Simulation summary

## rhombohedral ScIn2CrS6 in R3, No. 146
r²SCAN and PBEsol+U results
highest infrared-active longitudinal optical mode frequency: 361 cm⁻¹

## cubic Li2AgSb in F-43m, No. 216
r2SCAN results
remark: signs depend on the cell's orientation
piezoelectric coefficient e14: 0.04 C m⁻²

## trigonal CdZn5Te6 in P3m1, No. 156, Vac_Zn^{0} center (site 5 of 5), supercell of 36 atoms
PBEsol results
remark: doubtful
calculated largest Eg near the Fermi energy: 0.837 eV

## (110)-oriented dittmarite-type KNiPO4·H2O surface, outermost layer H, subsurface O and O, from the bulk band edges
r²SCAN+U results
surface ionisation energy: 5.6 eV

## orthorhombic ordered Sc0.5In0.5N in Pmmn, No. 59
PBEsol results
lowest q = 0 optical phonon frequency ν_opt (minus sign if imaginary): 112.6 cm⁻¹
mean high-frequency relative permittivity: 9.285
orientation-averaged phonon thermal conductivity at 300 K: 11.61 W/mK
mean phonon thermal conductivity κph at 300 K, excluding phonon-isotope scattering: 11.62 W/mK
n∞ (orientational average): 3.047

## amorphous SiO2-TiO2 (molar ratio 91:9)
r²SCAN+rVV10 results
remark: a learned potential made the glass
harmonic phonon specific heat at 100 K: 0.260 kJ/(kg K)
harmonic phonon specific heat at 150 K: 0.408 kJ/(kg K)
harmonic phonon specific heat at 200 K: 0.532 kJ/(kg K)
harmonic phonon specific heat at 250 K: 0.636 kJ/(kg K)
harmonic phonon specific heat at 300 K: 0.724 kJ/(kg K)
harmonic phonon specific heat at 400 K: 0.859 kJ/(kg K)

## tetragonal Sr2CaInN in P4/mmm, No. 123
r²SCAN+rVV10 results
density of states at the Fermi level: 0.46 per eV per atom

## monoclinic BiAuF8 in P2_1/m, No. 11
r²SCAN+rVV10 results
formation energy from the elements: -1.7 eV/atom

## monoclinic Ba4SbBr3 in P2/c, No. 13
r²SCAN+rVV10 results
NN Ba–Sb separation: 3.33 Å
NN Ba–Br separation: 3.34 Å

## YAg in Pm-3m
PBE results
average volume per atom: 24 Å³ per atom
expt.: volume 23.70 Å³/atom (diffraction)

## cubic CuAgAuGa in F-43m, No. 216
r2SCAN results
unscreened Drude plasma energy: 8.47 eV
energy of the lowest plasmon mode: 2.27 eV
transparency window width above the plasmon energy: 0.00 eV
negative of the ratio of the real to the imaginary part of the permittivity at 633 nm: 4.6
opaque-surface solar absorptance α_sol: 22 %
visible light transmittance of a 10 nm film: 60 %

## triclinic CsSbO(OH)4 in P-1, No. 2
r2SCAN results
G-modulus: 10.2 GPa
Young modulus: 27.2 GPa
Poisson's coefficient ν: 0.33
density: 4.08 g/cc
bulk modulus −V(∂P/∂V): 25.1 GPa
universal anisotropy index A^U: 1.3

## trigonal BaPt2O6 in P-31m, No. 162
r2SCAN results
remark: metallic, and in good metals electrons carry most of the heat
Pugh's ductility index (B/G): 2.85
speed of sound (longitudinal): 4.34 km/s
sound velocity vT (shear mode): 2.12 km/s
average speed of sound: 2.39 km/s
Debye temperature (ΘD): 286 K
amorphous limit of the lattice thermal conductivity: 0.77 W/mK

## La2NiO4 in P42/ncm
r²SCAN+U results
La RMS displacement per axis at 0 K: 0.034 Å
Ni RMS displacement per axis at 0 K: 0.039 Å
O RMS displacement per axis at 0 K: 0.062 Å

## NaCa4B3N6 in Im-3m, (110) surface
r2SCAN results
remark: may be polar
surface energy γ: 1.5 J/m²

## tetragonal BaZnSe2 in P4_2/m, No. 84
r2SCAN results
bulk modulus B: 26 GPa

## tetragonal Y2PtGa in P4/mmm, No. 123
r2SCAN results
ħω_p: 4.72 eV
r.m.s. Fermi speed: 6.29 ×10⁵ m/s
product of electrical resistivity ρ and carrier mean free path λ: 14.7 ×10⁻¹⁶ Ω m²
lowest plasma frequency ωp: 4.64 eV
maximum Drude plasma frequency: 4.86 eV
best-axis ρλ: 13.6 ×10⁻¹⁶ Ω m²

## hexagonal RbAgSeO4 in P6_3, No. 173
r2SCAN results
effective mass of electrons: 0.49 mₑ

## monoclinic In2HfSe3 in P2_1/m, No. 11
r²SCAN+rVV10 results
remark: without LO-TO splitting
highest optical phonon frequency at Γ: 208 cm⁻¹

## NiV2Se6 in C2/m
r²SCAN+rVV10 results
absorptive part of the interband relative permittivity at 3 eV: 14
absorptive part of the interband relative permittivity at 5 eV: 7.8

## Y6FeBr10 in P-1
r²SCAN+rVV10 results
VB effective density of states at 300 K: 1.8e+20 per cm³
ΔE to next VB (same spin): 1.11 eV
energy offset to the valence-band maximum of the other spin channel: 0.25 eV

## Sr2AlGeP in P21/m, Ge on P's site, in the growth that favours it most
r²SCAN+rVV10 with HSE06 band edges results
formation energy with the Fermi level at midgap: 0.89 eV

## SnZnS2 in R3m
PBEsol on HSE06 bands+SOC results
orientation-averaged electron mobility at 300 K: 22.57 cm²/Vs
in-plane (basal) electron mobility at 300 K: 28.54 cm²/Vs
electron mobility (∥ c, 300 K): 10.62 cm²/Vs
300 K hole mobility μp, avg. over crystal directions: 38.19 cm²/Vs
basal-plane hole mobility at 300 K: 17.08 cm²/Vs
300 K hole mobility along the crystallographic c axis: 80.41 cm²/Vs

## hexagonal Tl3PO4 in P6_3, No. 173
r2SCAN results
remark: signs depend on the cell's orientation
piezoelectric coefficient d14: -0.5 pC/N
piezoelectric coefficient d15: 1.4 pC/N
piezoelectric coefficient d31: -2.1 pC/N
piezoelectric coefficient d33: -8.3 pC/N

## NiV2S4 in C2/m
HSE06 results
minimum electron effective mass m*e,min over all directions: 1.0 mₑ
maximum electron effective mass m*e,max over all directions: 5.0 mₑ
electron density-of-states effective mass: 3.2 mₑ
effective conduction band density of states (300 K): 1.5e+20 per cm³
effective mass of holes: 1.0 mₑ
minimum hole effective mass over all directions: 0.77 mₑ

## largely disordered CdNi/a-HfSiO4 stack, with 7 interfacial O atoms per nm²
r²SCAN with HSE06 band edges results
remark: a learned potential made the glass; doubtful
p-type SBH: 3.54 eV

## ZrCuSiP in P4/nmm
r2SCAN results
resistivity ρ at 300 K: 16 micro-ohm cm

## In2TeSe2 in C2/m
r²SCAN+rVV10 results
calculated direct gap Eg,dir with spin-orbit coupling included: 0.63 eV

## cubic Rb2PbNpO6 in Fm-3m, No. 225
r²SCAN shifted to the HSE06 gap results
α_direct at λ = 589 nm: 0.00 per μm
photovoltaic efficiency limit of a 0.5 μm film from direct optical transitions: 4.7 %

## orthorhombic Rb2Mg5As4 in Cmcm, No. 63, H_i center, in the growth limit that most favours this defect
r²SCAN+rVV10 with HSE06 band edges results
formation energy with the Fermi level at midgap: 1.73 eV

## (100)-oriented monoclinic Mg5HfAu6 surface in C2/m, No. 12, 20.9 Å thick film
HSE06 results
remark: doubtful: it includes the strain energy of another functional's geometry
surface energy γ: 0.9 J/m²

## orthorhombic RbHo2Cu3S5 in Cmcm, No. 63
r²SCAN shifted to the HSE06 gap results
remark: 4f levels left out
calculated energy difference ΔE (absorption onset minus band gap): 0.33 eV
photon energy hν at the 10 per micron onset of direct absorption: 3.10 eV
α_direct at λ = 589 nm: 0.00 per μm
photovoltaic efficiency limit of a 0.5 μm film from direct optical transitions: 7.9 %